First-principles data

## tetragonal Br4 Cr1 In2 (I4/mmm)
HSE06 hybrid DFT results
calculated min. direct gap: 1.23 eV

## tetragonal Cl2 Cu2 O5 Te2 (P-4)
HSE06 hybrid DFT results
calculated min. direct gap: 3.48 eV
calculated band gap including spin-orbit coupling: 3.40 eV

## cubic CdS (F-43m)
HSE06 hybrid DFT results
calculated min. direct gap: 2.14 eV
measured: band gap 2.42 eV (sphalerite, 298 K)

## ceria (CeO2) (Fm-3m)
HSE06 hybrid DFT results
calculated min. direct gap: 3.78 eV
calculated band gap including spin-orbit coupling: 3.57 eV
mass density: 7.28 g/cc
measured: smallest direct gap 3.27 eV (cubic fluorite, powder, UV-vis absorption), band gap 3.2 eV (cubic), density 7.3 g/cm³ (approximate)

## triclinic Br7 Mo1 Tc1 (P-1)
r2SCAN+rVV10 results
calculated min. direct gap: 0.65 eV

## orthorhombic Al1 P1 Se2 Zn2 (Cmc2_1)
r2SCAN+rVV10 results
calculated min. direct gap: 2.57 eV

## normal spinel MgAl2O4
HSE06 hybrid DFT results
calculated min. direct gap: 7.19 eV

## Dy2Ge2O7 (Fd-3m)
HSE06 hybrid DFT results
remark: 4f levels left out
calculated min. direct gap: 5.24 eV
calculated band gap including spin-orbit coupling: 5.11 eV

## monoclinic CuMnO2
r2SCAN+U results
calculated min. direct gap: 1.12 eV

## orthorhombic Cl4 Hg1 K2 (Cmmm)
r2SCAN+rVV10 results
calculated min. direct gap: 3.04 eV

## cubic Al1 O6 Pb2 Ta1 (Fm-3m)
HSE06 hybrid DFT results
calculated min. direct gap: 3.76 eV
mass density: 9.91 g/cc
formation energy with respect to competing phases: 67 meV per atom

## Li3Y2NpS6 (C2/m)
r2SCAN meta-GGA results
calculated min. direct gap: 1.07 eV

## monoclinic Se4 Sn1 Te1 (C2/m)
HSE06 hybrid DFT results
calculated min. direct gap: 1.34 eV
calculated band gap including spin-orbit coupling: 0.48 eV
calculated Eg^dir (with SOC): 1.27 eV

## orthorhombic Fe1 Mg1 O10 Ti4 (Amm2)
r2SCAN+U results
calculated min. direct gap: 1.50 eV

## szomolnokite (FeSO4·H2O)
HSE06 hybrid DFT results
calculated min. direct gap: 4.34 eV

## hexagonal Br2 F12 Pb7 (P-6)
HSE06 hybrid DFT results
calculated min. direct gap: 5.22 eV
calculated band gap including spin-orbit coupling: 4.66 eV
calculated Eg^dir (with SOC): 4.76 eV

## orthorhombic Pb1 Sr2 (Pnma)
HSE06 hybrid DFT results
calculated min. direct gap: 0.26 eV
calculated band gap including spin-orbit coupling: 0.10 eV
calculated Eg^dir (with SOC): 0.10 eV

## monoclinic Ga1 N6 Nb3 (P2_1/m)
r2SCAN meta-GGA results
calculated min. direct gap: 1.36 eV

## monoclinic O8 S2 Sn1 (P2_1/c)
HSE06 hybrid DFT results
calculated min. direct gap: 4.97 eV
calculated band gap including spin-orbit coupling: 4.91 eV
calculated Eg^dir (with SOC): 4.97 eV

## triclinic Ag1 F8 Na2 Rb1 (P-1)
HSE06 hybrid DFT results
calculated min. direct gap: 2.36 eV

## tetragonal Gd2 O2 Te1 (I4/mmm)
HSE06 hybrid DFT results
calculated min. direct gap: 2.33 eV
calculated band gap including spin-orbit coupling: 1.96 eV

## rhombohedral C2 Li2 O6 Zn1 (R-3)
HSE06 hybrid DFT results
calculated min. direct gap: 6.57 eV

## rhombohedral As2Te3
HSE06 hybrid DFT results
calculated min. direct gap: 0.57 eV
measured: As2Te3 (C2/m): band gap 1.0 eV (298 K)

## monoclinic C8H8BrNO2 (P2_1/c)
r2SCAN+rVV10 results
calculated min. direct gap: 3.64 eV